DFT results

At the HSE06 level, Th2HfZr3Se6S6 (#1) shows a calculated Eg of 2.0 eV.

At the r2SCAN level, Ru2CuSn (Pma2) shows a calculated Eg of 0.0 eV.

At the r2SCAN+rVV10 level, MoRu2Ni intermetallic (#187) (under 1.5 GPa) shows a calculated Eg of 0.0 eV.

At the N12 level, Ag9Cu (P4/m) shows a calculated Eg of 0.0 eV.

According to HSE06, rocksalt thorium monoselenide has a calculated Eg of 0.0 eV. When it is measured, the band gap is 0 eV (a metal, no gap).

At the HSE06 level, KRb3Sr4Bi4 intermetallic (#107) shows a calculated Eg of 1.2 eV.

At the r2SCAN+rVV10 level, the (0001) surface plane of Co3PtNi3 intermetallic (#176) (8.2 Å thick) shows a calculated Eg of 0.0 eV.

At the PBEsol+DMFT level, the zirconium manganese cobalt germanide ZrMnCoGe (#216) ((001) biaxial strain, ε = +3%) shows a calculated Eg of 0.0 eV.

According to HSE06, the thallium silver scandium fluoride TlAg2ScF6 (#148) has a calculated Eg of 5.2 eV.

At the HISS level, a (110) slab of Ti5Ru3 intermetallic (thickness ~9 Å, Fe replacing the outermost Ru atoms) shows a calculated Eg of 0.0 eV.

According to HSE06, Fe2GeO5 (#10) has a calculated Eg of 2.1 eV.

According to PBEsol+SOC, the iron aluminum oxide Fe6Al2O (#225) (spin-parallel state) has a calculated Eg of 0.0 eV.

At the r2SCAN+rVV10 level, C12H9BrN2O2S (#2) shows a calculated Eg of 2.7 eV.

According to r2SCAN, CaMgSi (calcium magnesium silicide) (#129) has a calculated Eg of 0.2 eV. In experiments on CaMgSi (Pnma), the band gap is 0.26 eV (photoemission).

According to GW (G0W0 from r2SCAN), CaMg2(SO4)3 (P63/m) has a calculated Eg of 9.8 eV.

According to SCAN, MgAg2GeS4 (I-42m) has a calculated Eg of 1.2 eV.

According to HSE06, the cadmium zinc telluride Cd4ZnTe5 (#82) has a calculated Eg of 1.6 eV. In the lab, Cd0.8Zn0.2Te (alloy, F-43m) shows an optical gap of 1.57 eV (300 K, transmission cut-on energy, optical transmission).

According to HSE06, the mercury tantalum oxide Hg2Ta2O7 (#74) has a calculated Eg of 2.0 eV. Measurements on Hg2Ta2O7 (Fd-3m) find a band gap of 1.8 eV.

At the AM05 level, Li4Ga2Al2Se3S5 (#1) shows a calculated Eg of 3.1 eV.

At the r2SCAN+U+rVV10 level, Cu5CrCl12 (C2/m) shows a calculated Eg of 0.1 eV.

According to vdW-DF-cx, Nb2CuZn3 intermetallic (#194) has a calculated Eg of 0.0 eV.

According to HSE06, Se2S7 (#144) has a calculated Eg of 2.9 eV.

At the rVV10 level, C2H12Ga2N2 (#14) (under 4 GPa) shows a calculated Eg of 4.4 eV.

At the mBEEF level, Ti2FePt intermetallic (#123) shows a calculated Eg of 0.0 eV.